Computed values

MnSb2O6 [P42/mnm] by HSE06 hybrid DFT => maximum absolute local magnetic moment on Mn (atomic-sphere integration) 4.20 μ_B [expt.: MnSb2O6 (P321): ordered moment 4.12 μB (for Mn, 6 K, neutron powder diffraction)]
tetragonal PTO by r2SCAN meta-GGA => ΔE(VB1–VB2) 2.11 eV
Ba3SiSe5 [P6_3mc] by r2SCAN meta-GGA => cell volume per atom 35.4 A^3/atom
BiBa3Sb [P2_1/c] by r²SCAN+rVV10 => formation energy relative to the convex hull 36 meV atom⁻¹, cohesive energy 3.61 eV per atom, mass density 5.47 g/cm³, ΔEf with SOC -1.196 eV per atom
TiCu3Te3Se [R3m] by r²SCAN+rVV10 => formation energy from the elements -0.43 eV per atom
InOBr on GaS by r²SCAN+rVV10 with HSE06 band edges => electron barrier from GaS into InOBr -0.776 eV
magnesium diselenite [Pbcn], at a temperature of 600 K by r2SCAN meta-GGA => ω at 50% κph accumulation 52 cm⁻¹, ω at 90% κph accumulation 244 cm⁻¹
UAsTe [P4/nmm] by r²SCAN+rVV10 => compression modulus 74 GPa
PuVO5 [C2/c] by r2SCAN meta-GGA => conduction-band density-of-states effective mass 7.9 m0, NC (300 K) 5.6e+20 cm⁻³, splitting between the lowest CB and the next like-spin CB 0.00 eV, energy of the opposite-spin conduction band minimum above the CBM 0.58 eV, hole effective mass mp* 3.6 m0, hole DOS mass mdh 2.4 m0
VCu2NaO4 [I-42m], temperature: 600, bands: hse06, carriers: holes, doping: 19 by strained cells' stresses (r²SCAN+U) => longitudinal modulus M passed to AMSET 122 GPa
SnAgTi6 [P-6m2] by r2SCAN meta-GGA => Fermi-level DOS including spin-orbit effects 0.59 per eV per atom
Pd4CuSe8 [F-43m] by r2SCAN meta-GGA => R at λ = 450 nm 53 %, R at λ = 550 nm 56 %, R at λ = 633 nm 54 %, R at λ = 650 nm 54 %
KSrBe2B2O6F [P6_3/m] by HSE06 hybrid DFT => calculated minimum direct energy gap 6.91 eV
Sc2CaRb2Te5 [R3m] by r2SCAN meta-GGA => G-modulus 19 GPa, Young's modulus (Y) 47 GPa
CaCdZnTe2Se [C2] by PBEsol+D3(BJ) => calculated band gap 1.01 eV
POF [P21] by r²SCAN+rVV10 => cell volume per atom 15.2 A^3/atom
ScLa3Sr3Te8 [R-3m] by HSE06 hybrid DFT => calculated fundamental gap including spin–orbit effects 0.00 eV
W2Zr5 [R-3m] by DFT (PBEsol) (remark: doubtful: the cells may differ in a second way, such as a distortion that only some of them made, so their differences needn't come from the stated change) => stiffness matrix element C33 182.7 GPa, stiffness matrix element C44 29.59 GPa
Au2BeSiTe4 [I-4] by DFT-LDA (remark: doubtful: it includes the strain energy of another functional's geometry) => formation energy from the elements -0.06 eV per atom
interface of PbTiO3 with LaLu0.5Al0.5O3 grown on SrTiO3(001) by a dielectric-dependent hybrid with spin–orbit coupling => hole barrier from PbTiO3 into LaLu0.5Al0.5O3 1.018 eV, calculated Eg(PbTiO3) 2.410 eV, calculated Eg(LaAl0.5Lu0.5O3) 6.658 eV
amorphous Al0.7Mg0.3O0.98N0.25/GaN by dielectric-dependent PBE0 (remark: a learned potential made the glass) => calculated Eg (insulator) 5.576 eV
AlRh2Sc8 [Imm2] by r2SCAN meta-GGA => maximum ρλ over the transport axes 38.0 ×10⁻¹⁶ Ω m²
Rb2AgRhF6 [Fm-3m] by WC => formation energy from the elements -2.09 eV per atom
chalcopyrite CdSiAs2 [I-42d] by HSEsol (remark: of the electrons alone, at long wavelengths) => optical refractive index 3.27, n_max − n_min 0.0168